First-principles data

HSE gives Ag₂CdGeS₄ (I-4, tetragonal) a calculated VBM–CBM gap of 1.94 eV. In experiments on Ag2CdGeS4 (Pna21), the optical gap is 2.32 eV (at an unstated temperature, by diffuse reflectance spectroscopy).

r²SCAN+rVV10 predicts that AcCoC₂ (P4₁, tetragonal) has a calculated VBM–CBM gap of 0.17 eV.

HSE predicts that C₂₃H₁₂OS₂ (C2, monoclinic) has a calculated VBM–CBM gap of 1.29 eV.

r²SCAN predicts that SrPd₂Ge (Pmmn, orthorhombic) has a calculated VBM–CBM gap of 0.00 eV.

GGA-PBEsol gives AgAuHgSiSeTe₃ (P1, triclinic) (remark: doubtful: the gap is so narrow that the bands may be crossed or inverted) a calculated VBM–CBM gap of 0.03 eV.

an optimally tuned hybrid with spin-orbit coupling gives Al32AsP31 (Pm) a calculated VBM–CBM gap of 2.21 eV.

r²SCAN+U gives Sr3CaFe4O12 (Amm2) a calculated VBM–CBM gap of 0.00 eV.

DFT-LDA predicts that Hf5Bi4 (I4/m) (+1.6% biaxial strain in the (001) plane) has a calculated VBM–CBM gap of 0.00 eV.

M06-SX predicts that CsY₂TlSe₄ (P-6m2, hexagonal) has a calculated VBM–CBM gap of 2.49 eV.

HSE predicts that fergusonite gadolinium niobate (biaxially strained by +3% in the (001) plane) has a calculated VBM–CBM gap of 5.37 eV. In the lab, unstrained GdNbO4 (monoclinic fergusonite, C2/c) shows a band gap of 4.93 eV (powder, UV-vis diffuse reflectance).

HSE predicts that Rb₃UNp₃S₈ (R-3m, rhombohedral) has a calculated VBM–CBM gap of 1.35 eV.

r²SCAN+U gives UNpO₄ (R-3m, rhombohedral) a calculated VBM–CBM gap of 0.66 eV.